Simulation summary

IIn3Te4 (space group C2, #5), light: sun, lifetime: 1, gap: HSE06, bands: semilocal / HSE06, with r2SCAN's spin-orbit correction / calculated absorber band gap in the cell 1.41 eV
crocoite (lead(II) chromate), light: 405, lifetime: 1, gap: G0W0, bands: semilocal / G₀W₀@r2SCAN, with r2SCAN's spin-orbit correction / calculated absorber band gap in the cell 3.28 eV [experiment: band gap = 2.3 eV (monazite, monoclinic P21/n, optical absorption)]